DFT results

We ran PET-OMAD-S (machine-learned potential) on Ca2Ag3In2 intermetallic in C2/m (remark: without LO-TO splitting) and found that its highest zone-center phonon is 180 cm-1.
We ran PBEsol on Sr2CuGeSi2 in Fmmm and found that its volume is 22 Å³/atom.
When lead cobalt technetium oxide (PbCoTc2O8) in C2/m is calculated with r2SCAN+U, the magnetic moment is 0.1 μB/atom.
When La3P2S in P-3m1 is calculated with r2SCAN+rVV10, the reflectance (450 nm) is 28 %, the reflectance (550 nm) is 28 %, the reflectance (633 nm) is 25 % and the reflectance (650 nm) is 24 %.
When strontium calcium platinum oxide (Sr7CaPt2O12) in R32 is calculated with r2SCAN (remark: signs depend on the cell's orientation), the electrons' part of the Pockels coefficient (r11) is -0.11 pm/V and the electrons' part of the Pockels coefficient (r41) is 0.00 pm/V.
We ran r2SCAN on Ti4MnGaAl2 intermetallic in Pmmm and found that its magnetic moment is 0.0 μB/atom.
When HgAsP in Pna2_1 (temperature: 900, bands: hse06, carriers: electrons, doping: 19) is calculated with perturbation theory (r2SCAN), the electronic permittivity, as AMSET was given it is 13.0.
We ran r2SCAN on zirconium tantalum beryllium boride (Zr2TaBeB5) in P3m1 and found that its magnetic moment is 0.0 μB/atom.
We ran r2SCAN+rVV10 on K2SiTe5 in I4/mcm and found that its formation energy is -0.6 eV/atom.
When C12H14N8S2 in C2/c is calculated with r2SCAN + spin-orbit coupling, the valence spin splitting is 0.00 meV, the valence spin splitting coefficient α is 0.00 eV Å, the conduction spin splitting is 0.00 meV and the conduction spin splitting coefficient α is 0.00 eV Å.
When strontium zirconium fluoride (Sr2ZrF8) in I-42m is calculated with r2SCAN (remark: has imaginary modes), the electronic permittivity is 2.23, the refractive index is 1.49, the birefringence is 0.015, the reflectance below the gap is 0.039, the electronic polarisability is 11.9 Å³ per formula unit and the highest polar longitudinal frequency is 596 cm-1.
We ran r2SCAN with HSE06's shift on amorphous Ge50Se24Te17S9 (remark: a learned potential made the glass) and found that its refractive index at 1550 nm is 3.915.
We ran r2SCAN on double perovskite LiLa2IrO6 and found that its volume is 12 Å³/atom. Experimentally, it has a volume of 12.29 Å³/atom (diffraction).
We ran r2SCAN on Pb3CuGe5O14 in C2/c and found that its sizes of spin moments (with spin-orbit coupling, Cu) is 0.68 μB and its net spin moment (with spin-orbit coupling) is 1.00 μB per formula unit.
When B3 BeTe is calculated with PBEsol, with the gap widened to HSE06's, the electronic permittivity with the gap widened to HSE06's is 6.8 and the static permittivity with the gap widened to HSE06's is 7.7.
We ran r2SCAN on YCuBC in P4/nmm and found that its colour CIELAB (L*) is 69, its colour CIELAB (a*) is 6, its colour CIELAB (b*) is -1 and its colour CIELAB (C*) is 6.
We ran r2SCAN on gadolinium ruthenium germanide (Gd2Ru3Ge5) in Ibam and found that its plasma frequency is 1.33 eV, its rms Fermi velocity is 3.14 ×10⁵ m/s, its resistivity times mean free path is 94.8 ×10⁻¹⁶ Ω m², its lowest plasma frequency is 0.79 eV, its highest plasma frequency is 1.80 eV and its resistivity times mean free path along best axis is 57.9 ×10⁻¹⁶ Ω m².
We ran r2SCAN on a dilute Au solute in delta′-NbN in P63/mmc and found that its heat of solution of Au on Nb's site is 4.71 eV, its heat of solution of Au on Nb's site at saturation is 4.71 eV and its change of volume by one atom of Au on Nb's site is 4.2 Å³.
We ran r2SCAN+rVV10 on Cu(IO3)2·2H2O in P2_1/c and found that its field gradient Vzz (Cu) is -17.3 ×10²¹ V/m², its field gradient's asymmetry (Cu) is 0.10, its quadrupole coupling size (Cu) is 92.2 MHz, its highest NQR line (Cu) is 46.2 MHz, its field gradient Vzz (I) is -55.0 ×10²¹ V/m² and its field gradient's asymmetry (I) is 0.14.
We ran r2SCAN on Cu3TaTeSe3 in R3m and found that its mean on site force constant (Cu) is 73 N/m, its mean on site force constant (Ta) is 345 N/m, its mean on site force constant (Te) is 142 N/m and its mean on site force constant (Se) is 149 N/m.
We ran r2SCAN on ε-Au3In (biaxially strained by +1.5% in the (001) plane) and found that its volume is 19 Å³/atom. When unstrained Au3In (Pmmn) is measured, the volume is 17.98 Å³/atom (diffraction).
When scandium rhodium telluride (ScRhTe) in F-43m is calculated with SCAN+rVV10, the formation energy is -1.3 eV/atom.
When a (1 3 1) slab of zirconium carbide (Zr6C5) in C2/m is calculated with r2SCAN, the surface energy is 1.8 J/m2.
We ran HSE06 on CaB2HfO6 in R-3c (biaxially strained by -1.2% in the (0001) plane) and found that its calculated smallest direct gap is 6.979 eV.
We ran r2SCAN on TaNb2Ge6 in C222 and found that its colour CIELAB (L*) is 81, its colour CIELAB (a*) is 0.00, its colour CIELAB (b*) is 1 and its colour CIELAB (C*) is 1.
We ran r2SCAN on HgGe6SiSb2 in I-4m2 and found that its formation energy is 0.1 eV/atom.
We ran r2SCAN+rVV10 on potassium lanthanum vanadium sulfide (KLaVS4) in P-1 and found that its magnetisation is 0.064 T.
We ran r2SCAN+rVV10 on the TaSe3(001)/Ag2SeO4(011) interface (remark: this method failed a lab check: work of separation) and found that its work of separation is 0.49 J/m².
We ran r2SCAN on Ag6Zn5Al in Cmmm and found that its permittivity at 633 nm (ε1) is -5.7 and its permittivity at 633 nm (ε2) is 10.
When H(i) in hafnium rhodium iridium arsenide (Hf2RhIrAs2) in Pm is calculated with HSE06, the transition level above valence band (+1/0) is 0.56 eV and the transition level below conduction band (+1/0) is 0.00 eV.
When sodium palladium hydride (Na2PdH6) in Fm-3m is calculated with r2SCAN, the mean Bader basin volume (Na) is 9.3 Å³, the mean Bader basin volume (Pd) is 18.2 Å³ and the mean Bader basin volume (H) is 9.8 Å³.
We ran r2SCAN on ZrTaCo2Ir2Zn2 in P-4m2 and found that its largest spin moment within a sphere is 1.39 μB, its mean spin splitting in the top 1 eV of filled states is 0.045 eV, its mean spin splitting in the bottom 1 eV of empty states is 0.12 eV, its largest spin polarisation of a current is 10 % and its best other order less best altermagnet is 1.1 meV per magnetic atom.